Within r2SCAN, TiP2S6 (Fdd2, No. 43) is found to have a 44 component of the elastic stiffness tensor in Voigt notation of 13.9 GPa, a 55 component of the elastic stiffness tensor in Voigt notation of 1.8 GPa and a 66 component of the elastic stiffness tensor in Voigt notation of 10.2 GPa. Within r2SCAN, Sc8Si3Te4S (R-3m, No. 166) is found to have a 11 component of the elastic stiffness tensor in Voigt notation of 137 GPa, a 12 component of the elastic stiffness tensor in Voigt notation of 37.9 GPa, a 13 component of the elastic stiffness tensor in Voigt notation of 48.9 GPa, a 33 component of the elastic stiffness tensor in Voigt notation of 129 GPa, a 44 component of the elastic stiffness tensor in Voigt notation of 58.5 GPa and a 14 component of the elastic stiffness tensor in Voigt notation of -14.9 GPa. Within r2SCAN, Ca2AuSi2 (C2/m) is found to have a 44 component of the elastic stiffness tensor in Voigt notation of 50.6 GPa, a 55 component of the elastic stiffness tensor in Voigt notation of 37.6 GPa, a 66 component of the elastic stiffness tensor in Voigt notation of 41.2 GPa, a 15 component of the elastic stiffness tensor in Voigt notation of 25.5 GPa, a 25 component of the elastic stiffness tensor in Voigt notation of 1.2 GPa and a 35 component of the elastic stiffness tensor in Voigt notation of 31.2 GPa. Within r2SCAN+rVV10, Cs2UO2Cl4 (C2/m) is found to have a 11 component of the elastic stiffness tensor in Voigt notation of 31.1 GPa, a 12 component of the elastic stiffness tensor in Voigt notation of 12.5 GPa, a 13 component of the elastic stiffness tensor in Voigt notation of 13.5 GPa, a 22 component of the elastic stiffness tensor in Voigt notation of 28.5 GPa, a 23 component of the elastic stiffness tensor in Voigt notation of 14.5 GPa and a 33 component of the elastic stiffness tensor in Voigt notation of 30.7 GPa. Within r2SCAN, ZnInAlS4 (I-4, No. 82) is found to have a 11 component of the elastic stiffness tensor in Voigt notation of 63.8 GPa, a 12 component of the elastic stiffness tensor in Voigt notation of 31.2 GPa, a 13 component of the elastic stiffness tensor in Voigt notation of 37.6 GPa, a 33 component of the elastic stiffness tensor in Voigt notation of 65.1 GPa, a 44 component of the elastic stiffness tensor in Voigt notation of 36.9 GPa and a 66 component of the elastic stiffness tensor in Voigt notation of 33.3 GPa. Within r2SCAN, ordered Sr0.5Ca0.5Pd (Amm2, No. 38) is found to have a 11 component of the elastic stiffness tensor in Voigt notation of 71.1 GPa, a 12 component of the elastic stiffness tensor in Voigt notation of 36.2 GPa, a 13 component of the elastic stiffness tensor in Voigt notation of 40.9 GPa, a 22 component of the elastic stiffness tensor in Voigt notation of 64.3 GPa, a 23 component of the elastic stiffness tensor in Voigt notation of 30.9 GPa and a 33 component of the elastic stiffness tensor in Voigt notation of 71.1 GPa. LaZn4 (Cmcm) was studied in r2SCAN, where its 11 component of the elastic stiffness tensor in Voigt notation equals 119 GPa, its 12 component of the elastic stiffness tensor in Voigt notation equals 51.7 GPa, its 13 component of the elastic stiffness tensor in Voigt notation equals 57.3 GPa, its 22 component of the elastic stiffness tensor in Voigt notation equals 106 GPa, its 23 component of the elastic stiffness tensor in Voigt notation equals 65.1 GPa and its 33 component of the elastic stiffness tensor in Voigt notation equals 100 GPa. ZrTeS2 (P21/m) was studied in r2SCAN+rVV10, where its 11 component of the elastic stiffness tensor in Voigt notation equals 120 GPa, its 12 component of the elastic stiffness tensor in Voigt notation equals 26.4 GPa, its 13 component of the elastic stiffness tensor in Voigt notation equals 9.4 GPa, its 22 component of the elastic stiffness tensor in Voigt notation equals 137 GPa, its 23 component of the elastic stiffness tensor in Voigt notation equals 15.9 GPa and its 33 component of the elastic stiffness tensor in Voigt notation equals 48.3 GPa. Within r2SCAN+rVV10, Ti5Te8 (C2/m, No. 12) is found to have a 11 component of the elastic stiffness tensor in Voigt notation of 86.2 GPa, a 12 component of the elastic stiffness tensor in Voigt notation of 31.4 GPa, a 13 component of the elastic stiffness tensor in Voigt notation of 31.6 GPa, a 22 component of the elastic stiffness tensor in Voigt notation of 98.6 GPa, a 23 component of the elastic stiffness tensor in Voigt notation of 25.2 GPa and a 33 component of the elastic stiffness tensor in Voigt notation of 99.2 GPa. Within r2SCAN+rVV10, MnTe (F-43m) is found to have a 11 component of the elastic stiffness tensor in Voigt notation of 52.1 GPa, a 12 component of the elastic stiffness tensor in Voigt notation of 37.2 GPa and a 44 component of the elastic stiffness tensor in Voigt notation of 15.4 GPa. Experimentally, MnTe (F-43m) has a C11 of 50 GPa (film, Brillouin light scattering), a C12 of 31 GPa (film, Brillouin light scattering) and a C44 of 14.7 GPa (film, Brillouin light scattering). Within r2SCAN, SrCu2Zn3 (Cmcm, No. 63) is found to have a 44 component of the elastic stiffness tensor in Voigt notation of 48.3 GPa, a 55 component of the elastic stiffness tensor in Voigt notation of 25.9 GPa and a 66 component of the elastic stiffness tensor in Voigt notation of 21.4 GPa. Within r2SCAN+rVV10, La4SbAsS2 (P2/m) is found to have a 46 component of the elastic stiffness tensor in Voigt notation of 23.2 GPa.